Simulation summary

Task: estimate the DFT-r2SCAN result for rhombohedral SrCaF4 (No. 166).
Answer: atomic volume 14.8 Å^3/atom

Q: What does TPSS give for tetragonal SrCaO2 (No. 123)?
A: The atomic volume is 15.8 Å^3/atom.

Q: What does SCAN give for cubic K3Li (No. 225)?
A: The atomic volume is 56.9 Å^3/atom.

Q: What does PBEsol+D3(BJ) give for wurtzite aluminium antimonide?
A: The atomic volume is 28.3 Å^3/atom.
In the lab, AlSb (F-43m) shows a volume of 28.86 Å³/atom (diffraction).